r2SCAN+rVV10 predicts that Na2 Sr1 Te4 Th1 [P2/m] has an atomic volume of 34.0 Å3/atom.
r2SCAN+rVV10 predicts that C8H10K4O13 [C2] has an atomic volume of 10.8 Å3/atom. Experimentally, it has a volume of 11.05 Å³/atom (135 K, diffraction).
DFT (PBEsol) gives Mg2Cd2HgS5 [Imm2] an atomic volume of 23.9 Å3/atom.
DFT (PBEsol) predicts that Ce1 Mn1 O1 Te2 [C2/m] has an atomic volume of 20.8 Å3/atom.
r2SCAN meta-GGA gives Mg1 Ni2 O3 [C2/m] an atomic volume of 9.1 Å3/atom.
r2SCAN meta-GGA gives ScMg3Zn4 [I4/mmm] an atomic volume of 17.5 Å3/atom.
r2SCAN+rVV10 gives La2SbP [P4/mmm] an atomic volume of 31.4 Å3/atom.
r2SCAN meta-GGA predicts that Se1 Te5 Zn6 [R3] has an atomic volume of 27.6 Å3/atom.